First-principles data

Formula; Symmetry; System; experiment; Method; Remark; Theoretical band gap [eV]
Al2GaInO6; #146; -; -; HSE06@PBE; -; 4.61
TiAg2In; Fm-3m; -; -; DFT (LDA); -; 0.00
W4PrNa5O16; #88; -; -; hybrid DFT (HSE06); 4f levels left out; 6.34
BiTlS2; #166; -; band gap 0.4 eV; G0W0 with spin-orbit coupling; -; 0.51
K2Te; #225; -; -; r²SCANh; -; 3.06
ordered AlSb0.25As0.75; #215; -; -; DFT-PBEsol; -; 0.63
Ni5Pt3Si4; #156; +1.5% (10-10) biaxial strain; -; DFT-PBEsol; -; 0.00
cubic BN; -; +2% (111) biaxial strain; unstrained BN (cubic, F-43m): band gap 6.4 eV; HSE06@PBE; -; 5.75
zinc-blende GeC; F-43m; -; -; hybrid DFT (HSE06); -; 2.40
AuRbC2N2; #148; +0.8% (0001) biaxial strain; -; PBEsol+D3(BJ); -; 3.35
Lu2CN2Cl4; #12; -; -; hybrid DFT (HSE06); -; 4.25
PbSiC2; #156; -; -; DFT-PBE; -; 0.29
InTl2KCl4; #139; -; -; hybrid DFT (HSE06); -; 1.99
Ni3V2P3; #38; -; -; DFT (r2SCAN); -; 0.00
ordered AlP0.75As0.25; #38; under biaxial strain of -3.6% in the (001) plane, other dimensions fixed; -; PBE0@PBE; -; 2.31
WTiNa2O6; #14; -; -; DFT (r2SCAN); -; 2.07
CaAl2Si2-type Cd2BaAs2; -; -; band gap 0.73 eV (powder, photoluminescence); hybrid DFT (HSE06); -; 1.10
RbNF6; #148; -; -; hybrid DFT (HSE06); -; 4.63
orthorhombic TlI; -; -; band gap 2.79 eV; r²SCAN+rVV10; -; 2.40
TaAgLiNaS4; #23; -; -; hybrid DFT (HSE06); -; 2.70
K2AgP; Cmcm; -; -; hybrid DFT (HSE06); -; 1.83
Al2InSb3; #119; -; -; B3LYP; -; 1.86
δ-TiH2; #225; -; band gap 0 eV (metallic, no gap); PW91; -; 0.00
defect chalcopyrite CdAl2Te4; I-4; -; -; DFT-PBE; -; 1.62
Na2MgSiO4; Pc; -; -; HSE06@PBE; -; 5.65
IrCr3O6F2; #65; -; -; DFT (r2SCAN); -; 0.00
NaCl-type CaSe; -; under biaxial strain of +2% in the (001) plane, other dimensions fixed; unstrained CaSe (NaCl structure, Fm-3m): band gap 3.85 eV (2 K, indirect, X-Gamma); PBE+D3; -; 2.27
ZrHf2SiO8; #8; -; -; GLLB-SC; -; 6.54
ordered Mg0.5Zn0.5O; #123; -; Mg0.5Zn0.5O (alloy): band gap 4.5 eV (film); AM05; -; 1.64
Zr3N4; #10; -; "Zr3N4 (cubic Th3P4 type, I-43d): band gap 1.6 eV (direct; spectroscopy combined with theory, soft X-ray spectroscopy)"; DFT (r2SCAN); -; 0.13
HgZnGeS4; I-4; -; -; DFT (r2SCAN); -; 2.11
tetragonal PtS; -; pressure: 2.5 GPa; PtS (P42/mmc) at ambient pressure: optical gap 0.8 eV (300 K, direct); GW (G₀W₀@PBE); -; 1.01